Computed values

CsSbClF3 (I-42m), p-type carriers
functional: r2SCAN+SOC
Seebeck coefficient at 300 K and a carrier concentration of 1e+18 cm⁻³: 634 μV/K
Seebeck coefficient at 300 K and a carrier concentration of 1e+19 cm⁻³: 435 μV/K
Seebeck coefficient at 300 K and a carrier concentration of 1e+20 cm⁻³: 237 μV/K
Seebeck coefficient at 300 K and a carrier concentration of 1e+21 cm⁻³: 51 μV/K

C22H28N2O2S2 (C2)
functional: r2SCAN+rVV10
shear modulus μ: 5.2 GPa
Young's modulus: 13.5 GPa
lateral contraction ratio ν: 0.30
D_calc: 1.36 g/cm3
hydrostatic bulk modulus: 11.1 GPa
universal elastic anisotropy (AU): 0.56

alpha-zinc pyrovanadate, shear strain of +1.5% between the [010] and [100] directions
functional: DFT-PBEsol
lowest zone-centre optic mode frequency (negative when imaginary): 72.53 1/cm
direction-averaged optical dielectric constant: 4.478
orientationally averaged refractive index in the long-wavelength limit: 2.116

ruthenium metal (Im-3m), without spin polarization
functional: r2SCAN+rVV10
cell volume per atom: 14 Å³ per atom
lab value: Ru (P63/mmc): volume = 13.57 Å³/atom (diffraction)

Ba7HfTi6O21 (R3)
functional: DFT-r2SCAN
high-frequency dielectric constant ε∞: 5.17
lowest zone-centre optical mode frequency: 97 1/cm
top of the phonon spectrum at Γ with the LO–TO correction applied: 773 1/cm
mean wavenumber of the polar vibrational modes: 199 1/cm

GaAl4Sb5 (Imm2), Sb-site vacancy (VSb), 2b lattice site, (x, y, z) = (0, 0.5, 0.75), growth limit where this defect forms most easily
functional: r2SCAN+rVV10 with HSE06 band edges
remark: further charges may be stable
formation energy at the VBM for charge state +3: 2.85 eV
formation energy at the VBM for charge state +2: 2.96 eV
formation energy at the VBM for charge state +1: 2.41 eV
formation energy at the VBM for charge state 0: 3.04 eV
formation energy at the VBM for charge state -1: 3.62 eV
formation energy at the VBM for charge state -2: 4.79 eV

amorphous 63HfO2·37ZnO
functional: r2SCAN+rVV10
remark: a learned potential made the glass
material density: 8.264 g/cm3
Young's modulus: 120.763 GPa
average coordination number of the cations: 5.566
average distance between bonded atoms: 2.069 Å
energy of formation: -3.095 eV/atom

Cu2ZnHfS4 (I-42m), (001) biaxial strain, ε = -0.8%
functional: DFT-PBEsol
lowest zone-centre optic mode frequency (negative when imaginary): 59.63 1/cm

CuGa3P2Se2 (P-4m2), at 300 K
functional: DFT-r2SCAN
lattice component of thermal conductivity (κl): 11 W/m-K
lattice contribution to thermal conductivity in the isotopically pure limit: 11 W/m-K
lattice thermal conductivity κL for 100 nm grains: 4.7 W/m-K
thermal diffusivity α (lattice only): 6.0 mm²/s
volumetric heat capacity at constant volume: 1.79 MJ/(m³ K)
Cv-weighted anharmonic phonon linewidth as % of frequency: 1.4

thorianite (thorium oxide)
functional: DFT-r2SCAN
average vibrational frequency of the thorium atoms: 134 1/cm
average vibrational frequency of the oxygen atoms: 385 1/cm

CuInZrSe2S (Cmcm)
functional: DFT-r2SCAN
elastic constant C44: 17.1 GPa
elastic constant C55: 31.2 GPa
elastic constant C66: 23.0 GPa

MgNiI4 (P2/m)
functional: r2SCAN+U+rVV10
m*h,b: 0.36 m_e
[101] hole mass: 3.1 m_e
[10−1] hole mass: 4.2 m_e

TiZr2V (F-43m)
functional: OFR2
remark: doubtful
density of electronic states g(E) within roughly 0.2 eV on either side of the Fermi level: 1.225 states/eV per atom
⟨vF⟩: 2.666 10⁵ m/s
spin polarization near EF: -17.74 %
highest spin magnetic moment among all atomic sites: 2.072 μ_B

Ba13Sn8Si6As22 (I-42m), substitutional Al impurity at the Si site (AlSi), most favourable growth environment for this defect, position 8i, (x, y, z) = (0.08, 0.08, 0.6)
functional: r2SCAN+rVV10 with HSE06 band edges
formation energy at the VBM for charge state +1: 1.12 eV
formation energy at the VBM for charge state 0: 0.76 eV
formation energy at the VBM for charge state -1: 0.79 eV

YAgF4 (Pnma)
functional: DFT-r2SCAN
ΔE_hull: 0.0 meV/atom
cohesive energy Ec: 5.14 eV/atom
D_calc: 5.80 g/cm3

LaPtCuGa5 (Imm2)
functional: DFT-r2SCAN
magnitude of e²qQ/h at the Cu site: 10.3 MHz
highest-frequency Cu NQR line: 5.14 MHz